DFT results

formula & symmetry & functional & result & experiment \\
\hline
Cs₃ScSe₃ & C2/m, No. 12 & r2SCAN+rVV10 shifted to the HSE06 gap & refractive index in the long-wavelength limit 1.96; electronic dielectric constant 3.82; n at 589 nm 2.04; long-wavelength refractive-index anisotropy 0.084; optical anisotropy Δn (589 nm) 0.106; Abbe value 14 & - \\
LiSrYS3 & C2/m & r2SCAN shifted to the HSE06 gap & refractive index in the long-wavelength limit 2.23; electronic dielectric constant 4.98; n at 589 nm 2.34; long-wavelength refractive-index anisotropy 0.047; optical anisotropy Δn (589 nm) 0.056; Abbe value 15 & - \\
vacancy-ordered double perovskite cesium hexabromoplatinate(IV) & - & r2SCAN+rVV10 shifted to the HSE06 gap & refractive index in the long-wavelength limit 2.08; electronic dielectric constant 4.33; n at 589 nm 2.24; direct-transition absorption onset at α = 1 × 10⁴ cm⁻¹ 2.84 eV; calculated onset energy in excess of the band gap Eg 0.58 eV; direct-transition absorption onset at α = 10 × 10⁴ cm⁻¹ 2.98 eV & refractive index = 1.972 (powder, at 589 nm, grain immersion in white light) \\
lanthanum orthotantalate (LaTaO₄) & I4₁/a, No. 88 & r2SCAN shifted to the HSE06 gap & refractive index in the long-wavelength limit 2.00; electronic dielectric constant 3.98; n at 589 nm 2.03; long-wavelength refractive-index anisotropy 0.040; optical anisotropy Δn (589 nm) 0.043; Abbe value 45 & LaTaO4 (monoclinic P21/c): electronic permittivity = 4.63 (ceramic, 300 K, infrared reflectivity fit) \\
Sc11Nb3O24 & P1 & r2SCAN shifted to the HSE06 gap & refractive index in the long-wavelength limit 2.12; electronic dielectric constant 4.50; n at 589 nm 2.17; long-wavelength refractive-index anisotropy 0.050; optical anisotropy Δn (589 nm) 0.055; Abbe value 32 & - \\
strontium pyrotantalate (Sr₂Ta₂O₇) & Cmcm, No. 63 & r2SCAN shifted to the HSE06 gap & refractive index in the long-wavelength limit 1.99; electronic dielectric constant 3.95; n at 589 nm 2.03; long-wavelength refractive-index anisotropy 0.048; optical anisotropy Δn (589 nm) 0.052; Abbe value 33 & - \\
Ca3Al2Sb4 & C2/c & r2SCAN+rVV10 shifted to the HSE06 gap & refractive index in the long-wavelength limit 3.24; electronic dielectric constant 10.5; n at 589 nm 4.17; long-wavelength refractive-index anisotropy 0.238; optical anisotropy Δn (589 nm) 0.390; direct-transition absorption onset at α = 1 × 10⁴ cm⁻¹ 1.74 eV & - \\
S₃TbYb & Cmcm, No. 63 & r2SCAN shifted to the HSE06 gap & refractive index in the long-wavelength limit 2.94; electronic dielectric constant 8.67; n at 589 nm 1.76; long-wavelength refractive-index anisotropy 0.203; optical anisotropy Δn (589 nm) 0.969; direct-transition absorption onset at α = 1 × 10⁴ cm⁻¹ 1.70 eV & - \\
As₂BaO₇Zn & P2₁/c, No. 14 & r2SCAN shifted to the HSE06 gap & refractive index in the long-wavelength limit 1.74; electronic dielectric constant 3.02; n at 589 nm 1.76; long-wavelength refractive-index anisotropy 0.018; optical anisotropy Δn (589 nm) 0.018; Abbe value 51 & - \\
K2CoSi3O8 & P1 & r2SCAN+U shifted to the HSE06 gap & refractive index in the long-wavelength limit 1.58; electronic dielectric constant 2.49; n at 589 nm 1.59; long-wavelength refractive-index anisotropy 0.010; optical anisotropy Δn (589 nm) 0.010; Abbe value 58 & - \\
lecontite (NH₄NaSO₄·2H₂O) & - & r2SCAN+rVV10 shifted to the HSE06 gap & refractive index in the long-wavelength limit 1.48; electronic dielectric constant 2.19; n at 589 nm 1.49; long-wavelength refractive-index anisotropy 0.032; optical anisotropy Δn (589 nm) 0.033; Abbe value 85 & refractive index = 1.44 (lecontite, at 589 nm, least principal value) \\
Rb2Hg3Te2 & C2/m & r2SCAN+rVV10 shifted to the HSE06 gap & refractive index in the long-wavelength limit 3.28; electronic dielectric constant 10.8; n at 589 nm 3.69; long-wavelength refractive-index anisotropy 0.379; optical anisotropy Δn (589 nm) 1.161; direct-transition absorption onset at α = 1 × 10⁴ cm⁻¹ 0.82 eV & - \\
KYSnBr6 & P-31c & r2SCAN+rVV10 shifted to the HSE06 gap & refractive index in the long-wavelength limit 1.92; electronic dielectric constant 3.70; n at 589 nm 2.00; long-wavelength refractive-index anisotropy 0.063; optical anisotropy Δn (589 nm) 0.079; Abbe value 17 & - \\
H₆IrLi₃ & Pnma, No. 62 & r2SCAN shifted to the HSE06 gap & refractive index in the long-wavelength limit 1.96; electronic dielectric constant 3.86; n at 589 nm 2.01; long-wavelength refractive-index anisotropy 0.044; optical anisotropy Δn (589 nm) 0.054; Abbe value 29 & - \\
Cl₆I₂Na₃U & C2/m, No. 12 & r2SCAN+U shifted to the HSE06 gap & refractive index in the long-wavelength limit 1.92; electronic dielectric constant 3.69; n at 589 nm 1.93; long-wavelength refractive-index anisotropy 0.152; optical anisotropy Δn (589 nm) 1.093; direct-transition absorption onset at α = 1 × 10⁴ cm⁻¹ 1.75 eV & - \\
NaB3SeO7 & P21/c & r2SCAN shifted to the HSE06 gap & refractive index in the long-wavelength limit 1.60; electronic dielectric constant 2.55; n at 589 nm 1.61; long-wavelength refractive-index anisotropy 0.088; optical anisotropy Δn (589 nm) 0.095; Abbe value 52 & - \\
At₄CaLi₂ & C2/m, No. 12 & r2SCAN+rVV10 shifted to the HSE06 gap & refractive index in the long-wavelength limit 2.13; electronic dielectric constant 4.55; n at 589 nm 2.23; long-wavelength refractive-index anisotropy 0.011; optical anisotropy Δn (589 nm) 0.013; Abbe value 16 & - \\
Ba2LaUS6 & P21/c & r2SCAN+rVV10 shifted to the HSE06 gap & refractive index in the long-wavelength limit 2.32; electronic dielectric constant 5.38; n at 589 nm 2.45; long-wavelength refractive-index anisotropy 0.016; optical anisotropy Δn (589 nm) 0.020; direct-transition absorption onset at α = 1 × 10⁴ cm⁻¹ 3.31 eV & - \\
BaSn2S3 & C2/c & r2SCAN+rVV10 shifted to the HSE06 gap & refractive index in the long-wavelength limit 2.93; electronic dielectric constant 8.57; n at 589 nm 3.60; long-wavelength refractive-index anisotropy 0.298; optical anisotropy Δn (589 nm) 0.566; direct-transition absorption onset at α = 1 × 10⁴ cm⁻¹ 1.74 eV & - \\
CdCsF₇Hf & Cmcm, No. 63 & r2SCAN shifted to the HSE06 gap & refractive index in the long-wavelength limit 1.52; electronic dielectric constant 2.30; n at 589 nm 1.52; long-wavelength refractive-index anisotropy 0.008; optical anisotropy Δn (589 nm) 0.009; Abbe value 86 & - \\
Rh2O3(II)-type chromium sesquioxide & - & r2SCAN+U shifted to the HSE06 gap & refractive index in the long-wavelength limit 2.29; electronic dielectric constant 5.25; n at 589 nm 2.36; long-wavelength refractive-index anisotropy 0.043; optical anisotropy Δn (589 nm) 0.050; Abbe value 25 & Cr2O3 (R-3c): refractive index = 2.5 (at 589.3 nm, 293 K), electronic permittivity = 6.5 (square of refractive index) \\
Bi₄S₃Te₃ & R3m, No. 160 & r2SCAN+rVV10 shifted to the HSE06 gap & refractive index in the long-wavelength limit 4.19; electronic dielectric constant 17.6; n at 589 nm 5.75; long-wavelength refractive-index anisotropy 0.324; optical anisotropy Δn (589 nm) 0.968; direct-transition absorption onset at α = 1 × 10⁴ cm⁻¹ 0.80 eV & - \\
C₁₀H₉NO₆ & P1̄, No. 2 & r2SCAN+rVV10 shifted to the HSE06 gap & refractive index in the long-wavelength limit 1.76; electronic dielectric constant 3.09; n at 589 nm 1.81; long-wavelength refractive-index anisotropy 0.434; optical anisotropy Δn (589 nm) 0.485; Abbe value 21 & - \\
P₂Pb₂Ra & R3̄m, No. 166 & r2SCAN+rVV10 shifted to the HSE06 gap & refractive index in the long-wavelength limit 3.76; electronic dielectric constant 14.1; n at 589 nm 4.45; long-wavelength refractive-index anisotropy 0.218; optical anisotropy Δn (589 nm) 1.029; direct-transition absorption onset at α = 1 × 10⁴ cm⁻¹ 0.91 eV & - \\